Calculated properties

TiYGe (P4/nmm) | PET-OMat-S (machine-learned potential) | average volume per atom 21.1 A^3/atom; vs measured: volume = 20.85 Å³/atom (diffraction)
Ta2CSe2 (P-3m1) | r²SCAN+rVV10 | average volume per atom 17.3 A^3/atom
TiMoN (R3m) | GGA-PBEsol | average volume per atom 11.9 A^3/atom
YCF (C2/m) | r²SCAN+rVV10 | average volume per atom 14.5 A^3/atom
MoSi2C3 (P3m1) | PET-OMat-S (machine-learned potential) | average volume per atom 11.2 A^3/atom
Ca6Ni2Sn (Immm) | r²SCAN | average volume per atom 28.0 A^3/atom
chalcopyrite ZnGeAs2 | LDA | average volume per atom 22.0 A^3/atom; vs measured: volume = 22.40 Å³/atom (diffraction)
alpha-MoB2 (P6/mmm) | PET-OMat-S (machine-learned potential) | average volume per atom 8.8 A^3/atom; vs measured: volume = 8.36 Å³/atom (diffraction)
Pd2LuSi2 (I4/mmm) | GGA-PBEsol | average volume per atom 16.2 A^3/atom
B2NAs (P-4m2), +2% biaxial strain in the (100) plane | r²SCAN | average volume per atom 9.9 A^3/atom
MnLi2OF3 (C2/m) | r²SCAN+U | average volume per atom 10.2 A^3/atom
SnNH3Br2 (Cm) | r²SCAN+rVV10 | average volume per atom 18.6 A^3/atom
HgSrO2 (C2/c) | r²SCAN | average volume per atom 18.9 A^3/atom; vs measured: HgSrO2 (P3221): volume = 20.14 Å³/atom (diffraction)
Li2SnF6 (Cmce) | GGA-PBE | average volume per atom 14.8 A^3/atom
Mg3SbN (Pm-3m) | r²SCAN | average volume per atom 16.4 A^3/atom
ThB2C (R-3m) | r²SCAN | average volume per atom 12.4 A^3/atom
ordered In0.5Ga0.5N (P-4m2) | GGA-PBE | average volume per atom 14.0 A^3/atom
ordered AlAs0.5P0.5 (Pmmn), 4 + 4 superlattice | GFN1-xTB (tight binding) | average volume per atom 16.8 A^3/atom
NiFe7 (Im-3m) | r²SCAN | average volume per atom 11.6 A^3/atom
Mg2La (Fd-3m) | LDA | average volume per atom 26.2 A^3/atom; vs measured: volume = 28.14 Å³/atom (diffraction)
Na3AuPb4 (Pmmn) | r²SCAN+rVV10 | average volume per atom 29.5 A^3/atom
PbNa2O3 (Immm) | r²SCAN | average volume per atom 12.6 A^3/atom
AlTlSe2 (I-4m2) | HSEsol | average volume per atom 25.4 A^3/atom
L21 AlCu2Ti | GGA-PBEsol | average volume per atom 13.2 A^3/atom; vs measured: volume = 13.66 Å³/atom (diffraction)